DFT results

Formula & Space group & measured & Theory & Remark & Result \\
\hline
TeSe2 & C2, no. 5 & - & r²SCAN+rVV10 & without LO-TO splitting & highest phonon wavenumber at q = 0 (without LO–TO splitting) 194 cm⁻¹ \\
BiVO2(SeO3)2 & P2_1/c, no. 14 & - & optB88-vdW & - & lattice constant a 6.820 Å; b lattice parameter 7.185 Å; unit cell dimension c 27.276 Å; lattice angle β 90.38 degrees \\
Ti3O5 & C2/m & volume = 10.93 Å³/atom (diffraction) & PBEsol & - & atomic volume 10.6 Å3/atom \\
Hg3BrF & Imm2, no. 44 & - & r²SCAN+rVV10 & - & electron occupation of the 5d subshell per mercury atom 10; occupied Hg 5d band center relative to the valence band maximum -5.87 eV; electron occupation of the 4p subshell per bromine atom 5.7; occupied Br 4p band center relative to the valence band maximum -2.48 eV; electron occupation of the 2p subshell per fluorine atom 5.8; occupied F 2p band center relative to the valence band maximum -3.89 eV \\
Y2ScCuAg2O6 & C2, no. 5 & - & PBEsol & - & direction-averaged optical dielectric constant 5.444; static refractive index n(0) averaged over directions 2.333 \\
Pm-3m NbRh3(111) on R-3c Al2O3(0001) & - & - & r²SCAN+rVV10 & - & minimum distance across the interface d_min 2.39 Å; interface dipole potential step ΔV 1.56 eV \\
ZnHgO2 & C2/c, no. 15 & - & PBEsol & doubtful & direction-averaged optical dielectric constant 7.090; static refractive index n(0) averaged over directions 2.663 \\
CaBiTaO6 & P-31c, no. 163 & - & HSE06 & - & computed E_g 3.17 eV \\
CaCo3B2 & P6/mmm, no. 191 & - & r²SCAN & - & nearest-neighbour Co–B distance 2.02 Å; Ca–Ca nearest-neighbor distance 2.74 Å \\
In2TeS4 & I4/m, no. 87 & - & r²SCAN+rVV10 & - & computed E_g 1.85 eV \\
Li8HfO6 & R-3, no. 148 & - & r²SCAN & - & electron effective mass m_n* (density of states) 7.4 m_0; N_C (300 K) 5.1e+20 cm^-3; E_CB2 − E_CB1 0.14 eV; hole effective mass 2.7 m_0; m_dh* 3.7 m_0; VB effective density of states at 300 K 1.8e+20 cm^-3 \\
La2NiSiI2 & P3m1, no. 156 & - & r²SCAN+rVV10 & - & VB1–VB2 splitting 0.00 eV \\